Hf$_6$CuGa$_2$ (space group #189); MS2 (remark: doubtful: it includes the strain energy of another functional's geometry); enthalpy of formation: -0.31 eV per atom
Cs2KMnF6 (space group Fm-3m); r2SCAN+D3; spin contribution to the Mn magnetic moment: 3.26 Bohr magnetons
HfPdAu (space group #129); r2SCAN; elastic shear modulus: 65.8 GPa; modulus of elasticity in tension: 176 GPa; Poisson's ratio (μ): 0.33; crystallographic density D$_x$: 15.2 g/cc; bulk modulus (K): 175 GPa; universal elastic anisotropy (A$_U$): 1.3
rutile NbO$_2$; r2SCAN (remark: metallic, and in good metals electrons carry most of the heat); Debye temperature (Θ$_D$): 608 K; theoretical minimum κ$_L$: 1.8 W/(m K) [observed: NbO2 (low-temperature phase (distorted rutile), I41/a): Debye temperature = 596 K (from elastic constants)]
Hf$_2$CuGe$_4$ (space group #63), conduction electrons; r2SCAN + SOC (remark: The undoped crystal's own electrons and holes change the coefficient by 10 μV/K or more up to 10²⁰ per cm³ at 300 K, up to 10²¹ at 600 K and up to 10²¹ at 900 K, and the second set's often at heavier doping and lower temperature too. Those values, of which some even have their sign reversed, hang on the overlap, and on giving electrons and holes the same relaxation time); thermoelectric power at 300 K and a carrier density of 1e+20 cm⁻³: 6 uV/K; thermoelectric power at 300 K and a carrier density of 1e+21 cm⁻³: 7 uV/K
Ba2YInTe5 (space group Cmc21); RPBE; length of lattice vector a: 4.630 Å; cell parameter along the b axis: 21.047 Å; unit-cell edge length c: 14.555 Å [observed: a = 4.514, b = 20.087, c = 14.093 Å (153 K, X-ray diffraction, on the paper's own axes)]
wurtzite-derived ZnSiN$_2$, nitrogen on the silicon site (N$_{\mathrm{Si}}$), under the most favorable growth conditions for the defect; r2SCAN with HSE06 band edges; formation energy E$_f$ of the defect with charge +1 for a Fermi level at the top of the valence band: 6.80 eV; formation energy E$_f$ of the defect with charge 0 for a Fermi level at the top of the valence band: 8.97 eV; formation energy E$_f$ of the defect with charge -1 for a Fermi level at the top of the valence band: 12.21 eV; formation energy E$_f$ of the defect with charge -2 for a Fermi level at the top of the valence band: 16.11 eV; formation energy E$_f$ of the defect with charge -3 for a Fermi level at the top of the valence band: 20.76 eV
CsYCr$_2$O$_8$ (space group #164); r2SCAN; hole effective mass in the ab plane: 2.6 m_e; hole effective mass along the c axis: 24 m_e